Bi2ClLaO4 in P4/mmm
functional: PET-MAD-S 1.6 (machine-learned potential)
volume: 17.9 Å³/atom

thallium(I) hydroxide (TlOH) in R-3m
functional: DFT-HSE06
calculated least direct gap: 3.03 eV

AlBN2 in P-4m2
functional: DFT (LDA)
electron effective mass: 0.42 m_e

1H-AlCaSi
functional: r2SCAN+rVV10
least plasma energy over polarisations: 3.57 eV
share of sunlight that a flat surface absorbs: 55 %
plasmonic quality −ε1/ε2 at 633 nm: 0.00
reflectance at 633 nm: 33 %

AuRhY3 in R3
functional: r2SCAN, from the Fermi surface
mean plasma frequency: 1.44 eV

HfTi2C3 in P-3m1, neutral O interstitial, 24-atom cell, from the pure elements
functional: SevenNet-l3i5 (machine-learned potential)
formation energy: 0.94 eV

BaBrCl3Sn in P21/m
functional: r2SCAN+rVV10
density: 4.36 g/cm³
energy above competing phases: 42 meV/atom
cohesive energy: 3.84 eV/atom

lithium zinc thiophosphate (LiZnPS4) in I-4
functional: DFT-r2SCAN
shear modulus: 17 GPa
Young's modulus: 43 GPa

HoIn2O6Sm in Amm2
functional: rev-vdW-DF2
density: 8.35 g/cm³

ZnIn2Te4 in I-4, temperature: 300, bands: hse06, carriers: electrons, doping: 19
functional: strained cells' levels (r2SCAN, without spin-orbit coupling)
electrons' deformation potential: 3.9 eV

beta′-AgZn in Pm-3m
functional: DFT-r2SCAN
bulk modulus: 109 GPa

LaZnSbO in P4/nmm
functional: DFT-r2SCAN
density: 6.62 g/cm³
energy above competing phases: -70 meV/atom
cohesive energy: 4.64 eV/atom

CaF2-type platinum dialuminide, P = 1.5 GPa
functional: PET-OMat-S (machine-learned potential)
lowest optical phonon at the zone centre (negative if imaginary): 220.9 cm⁻¹

NaSrGaH6 in F-43m
functional: r2SCAN+rVV10
calculated band gap: 1.76 eV

hcp Re in P63/mmc, -3% biaxial strain in the (10-10) plane
functional: EAM (force field)
lowest optical phonon at the zone centre (negative if imaginary): 127.1 cm⁻¹

δ-aluminum oxyhydroxide in Pmn21
functional: HSE06+D3
calculated least direct gap: 8.17 eV
density: 3.62 g/cm³
energy above competing phases: 23 meV/atom
lab value: density = 3.533 g/cm³ (δ)

Co2Cu in P2/m, point defect Pd_Cu, doped with 12.5% palladium
functional: DFT-PBEsol
density of states within about 0.4 eV of the Fermi level: 1.120 states/eV per atom
spin polarisation near the Fermi level: -68.42 %
net spin moment of the cell: 26.48 μB
largest spin moment on one atom: 1.696 μB

face-centered cubic titanium, +0.8% biaxial strain parallel to (111)
functional: DFT-PBEsol
volume: 16.9 Å³/atom
lab value: unstrained Ti (P63/mmc): volume = 17.66 Å³/atom (diffraction)

CdS4SiSn in I-4
functional: r2SCAN+rVV10
density: 4.07 g/cm³
energy above competing phases: 72 meV/atom
cohesive energy: 3.77 eV/atom

BaPt in Pm-3m, (111) surface
functional: r2SCAN+rVV10
surface energy: 0.80 J/m2

AlNbTi2 in Fm-3m
functional: PBEsol, Reuss's bound at 300 K
Reuss bulk modulus at 300 K by PBEsol: 135 GPa

BiTiSbO6 in P-31c
functional: DFT-HSE06
volume: 13.0 Å³/atom

2H-molybdenum diselenide in P63/mmc
functional: DFT-r2SCAN
hole mass in the heaviest direction: 1.06 mₑ
holes' distance to the next band at their edge: 0.82 eV
electrons' least distance to the next band, among the states near their edge: 0.00 eV
holes' least distance to the next band, among the states near their edge: 0.30 eV
mean mass of the heavier carrier: 1.05 mₑ
lab value: MoSe2 (P63/mmc): hole mass = 0.6 m_e (monolayer, 80 K, micro-ARPES)

CoCrO7V in P1
functional: DFT-r2SCAN
density: 3.80 g/cm³
energy above competing phases: 24 meV/atom
cohesive energy: 5.11 eV/atom

GePdSi in P4/nmm
functional: MACE-MPA-0 (machine-learned potential)
remark: without LO-TO splitting
highest zone-center phonon: 359 cm-1

C2GaLiN4 in C2/m
functional: DFT-r2SCAN
electronic permittivity: 3.86

CsGaI3 in R-3m
functional: r2SCAN+rVV10
calculated band gap: 2.03 eV

KSnZn in P4/nmm
functional: DFT-r2SCAN
formation energy: -0.15 eV/atom

AlBMn in Cmcm
functional: DFT-r2SCAN
lead of the lowest order, collinear or not, over parallel spins: 97 meV per magnetic atom

ScInAl2N4 in P4mm, on the lattice of ScGaAl2N4
functional: GW (G₀W₀@PBE)
calculated band gap: 1.47 eV

gamma-manganese tetraphosphide
functional: DFT-r2SCAN
formation energy: -0.35 eV/atom

FeIr4Rh in P4/mmm
functional: DFT-r2SCAN
spin polarisation of the current, negative for the minority spin: 0.0 %
lowest plasma frequency of any direction: 4.03 eV
highest plasma frequency of any direction: 6.46 eV
resistivity times mean free path: 7.3 10⁻¹⁶ Ω m²
resistivity times mean free path, along the best axis: 6.0 10⁻¹⁶ Ω m²
resistivity times mean free path, along the worst axis: 12.7 10⁻¹⁶ Ω m²